DFT results

## manganese boride (Mn2B) [No. 140]
PBEsol results
cell volume per atom: 9 Å³ per atom
measured: volume = 9.29 Å³/atom (diffraction)

## Sr2SmSbO6 [No. 14]
r2SCAN results
cell volume per atom: 15 Å³ per atom

## anti-PbO-type CoSe
r²SCAN+rVV10 results
slope of ln(magnetic moment) vs. ln(volume): 1.01
modulus of hydrostatic compression: 32.6 GPa

## C10H8N2 [No. 14]
r²SCAN + spin-orbit coupling results
r2SCAN+SOC band gap: 3.30 eV